Computed values

rev-vdW-DF2 run on In2AlN2As (100) surface in Imm2, #44, t_film = 5.5 Å finished: surface ionization energy = 5.32 eV
DFT (r2SCAN) run on Mg2NF in R-3m, #166 finished: volume = 11.0 Å³/atom; vs expt.: Mg2NF (I41/amd): volume 11.00 Å³/atom (diffraction)
DFT (LDA) run on NaHS in I4/m, #87, +2.4% (001) biaxial strain finished: volume = 16.3 Å³/atom
DFT (r2SCAN) run on ScIr3 in I4/mmm, #139 finished: field gradient Vzz (Sc) = -0.10 ×10²¹ V/m², field gradient's asymmetry (Sc) = 0.00, quadrupole coupling size (Sc) = 0.514 MHz, highest NQR line (Sc) = 0.110 MHz